Calculated properties

Calculations on Mg24HgZn7O32 (P4/mmm) with r²SCAN yield an enthalpy of formation of -2.55 eV per atom.
With r²SCAN, we obtain for HfTi$_2$Ni$_9$ (P4/mmm, No. 123) an enthalpy of formation of -0.45 eV per atom.
With r²SCAN+rVV10, we obtain for VSBr (P2$_1$/m, No. 11) an enthalpy of formation of -1.19 eV per atom.
Calculations on WCl$_4$ (C2/m, No. 12) with r²SCAN, corrected for spin-orbit coupling yield an enthalpy of formation of -1.04 eV per atom. Measurements on WCl4 (C2/m) find a formation enthalpy of -443.08 kJ/mol (298 K).
Calculations on Mn$_4$Co$_5$Ga (R-3m, No. 166) with r²SCAN yield an enthalpy of formation of -0.16 eV per atom.
With r²SCAN+rVV10, we obtain for triclinic InPSe2S2 (P1, triclinic) an enthalpy of formation of -0.42 eV per atom.
Calculations on SrPdSn2 (R-3m) with r²SCAN yield an enthalpy of formation of -0.69 eV per atom.
With PBEsol, we obtain for Li$_3$PO$_4$ (Pnma, No. 62) an enthalpy of formation of -2.46 eV per atom. As measured, Li3PO4 (Pmn21) has a formation enthalpy of -2.715 eV/atom (powder, 298.15 K, evaluated thermochemical data).
Calculations on Hf$_6$Zn$_5$Ga (Immm, No. 71) with r²SCAN yield an enthalpy of formation of -0.26 eV per atom.
With r²SCAN, we obtain for a random alloy of Nb5SeSb3 (I4/m) an enthalpy of formation of -0.47 eV per atom.
Calculations on OsGa3 (P42/mnm) with r²SCAN yield an enthalpy of formation of -0.29 eV per atom. Experiment gives OsGa3 (P42/mnm) a formation enthalpy of -110 kJ/mol (298 K, direct synthesis calorimetry).
Calculations on B2 NiGa (Pm-3m) with vdW-DF2 yield an enthalpy of formation of -0.12 eV per atom. When it is measured, the formation enthalpy is -91 kJ/mol (B2).